{"formula": "Cs2Ba2AsSb", "sg": "P4mm", "case": "under 1 GPa", "xc": "GGA-PBEsol", "volume [Å³ per atom]": 43.8}
{"formula": "CdMn2SSe2", "sg": "Imm2", "xc": "MACE-MPA-0 (machine-learned potential)", "remark": "not the ground state", "volume [Å³ per atom]": 26.4}
{"formula": "Sr5Al2F16", "sg": "Ccce", "experiment": "volume = 14.28 Å³/atom (diffraction)", "xc": "r²SCAN", "volume [Å³ per atom]": 14.2}
{"formula": "BaInAu2Zn2", "sg": "C2/m", "xc": "MACE-MPA-0 (machine-learned potential)", "volume [Å³ per atom]": 23.6}
{"formula": "HfNbGaC", "sg": "P-6m2", "xc": "GGA-PBEsol", "volume [Å³ per atom]": 14.9}
{"formula": "AlNb3(PO4)6", "sg": "R3", "xc": "r²SCAN", "volume [Å³ per atom]": 13.8}
{"formula": "Hg2Zn3Se4Te", "sg": "R3m", "case": "at 2 GPa", "xc": "HSE06", "volume [Å³ per atom]": 25.9}
{"formula": "ZrO2", "sg": "Pbcn", "experiment": "ZrO2 (P21/c): volume = 11.70 Å³/atom (diffraction)", "xc": "HSE06", "volume [Å³ per atom]": 12.4}
{"formula": "BaCd2Sb2", "sg": "Fmmm", "xc": "HSE06", "volume [Å³ per atom]": 31.2}
{"formula": "YPd4Pt", "sg": "C2/m", "xc": "r²SCAN", "volume [Å³ per atom]": 16.5}
{"formula": "Ce(CN2)Cl", "sg": "P2_1/m", "xc": "r²SCAN", "volume [Å³ per atom]": 15.7}
{"formula": "Zr3Ni2Cu4", "sg": "P-62m", "xc": "r²SCAN", "volume [Å³ per atom]": 14.9}
{"formula": "CaY2Te4", "sg": "P2/m", "xc": "r²SCAN+rVV10", "volume [Å³ per atom]": 34.2}
{"formula": "LaCuAuGaGe", "sg": "Imm2", "case": "1 + 1 superlattice", "xc": "r²SCAN", "volume [Å³ per atom]": 19.6}
{"formula": "ordered Ba0.5Ca0.5Ag2", "sg": "P6/mmm", "xc": "r²SCAN", "volume [Å³ per atom]": 26.4}
{"formula": "SrRh5P2", "sg": "Immm", "xc": "r²SCAN", "volume [Å³ per atom]": 15.8}
{"formula": "Mg2Zn6Ga", "sg": "P-3m1", "xc": "r²SCAN", "volume [Å³ per atom]": 16.3}
{"formula": "TiPd6In5", "sg": "Cmmm", "xc": "r²SCAN", "volume [Å³ per atom]": 17.1}
{"formula": "NaAuC2", "sg": "P4/mmm", "xc": "PET-MAD-S 1.6 (machine-learned potential)", "volume [Å³ per atom]": 18.0}
{"formula": "Y2Mo3Ge4", "sg": "Pnma", "xc": "r²SCAN", "volume [Å³ per atom]": 17.7}
{"formula": "Li2PbGeTe3Se", "sg": "Cm", "xc": "r²SCAN", "volume [Å³ per atom]": 29.9}
{"formula": "Pt2Se3", "sg": "R-3m", "xc": "rev-vdW-DF2", "volume [Å³ per atom]": 20.2}
{"formula": "rock-salt TaO", "experiment": "volume = 10.50 Å³/atom (diffraction)", "xc": "GGA-PBEsol", "volume [Å³ per atom]": 11.0}
{"formula": "CsAgLi2Sn2S4", "sg": "Cm", "xc": "MACE-MPA-0 (machine-learned potential)", "volume [Å³ per atom]": 32.6}